Computed values

| crystal | symmetry | system | functional | volume [Å³ per atom] | expt. |
|---|---|---|---|---|---|
| KAcZr2O6 | Cm | - | r²SCAN | 14.3 | - |
| Y2MnSi2 | C2/m | - | r²SCAN | 20.2 | - |
| CaPtO3 | R-3 | - | r2SCAN+rVV10 | 12.6 | CaPtO3 (Cmcm): volume 11.40 Å³/atom (diffraction) |
| BaCu2Te2 | I4/mmm | - | r²SCAN | 25.9 | - |
| Sb2(NH3)O3 | P31m | - | r2SCAN+rVV10 | 13.4 | - |
| HfTiCu | P4/nmm | - | r2SCAN+rVV10 | 16.6 | - |
| BaLa3Ga6 | Amm2 | - | r²SCAN | 27.2 | - |
| alpha-Sn | Fd-3m | +1.6% biaxial strain in the (110) plane | GGA-PBEsol | 35.7 | unstrained Sn (Fd-3m): volume 34.19 Å³/atom (diffraction) |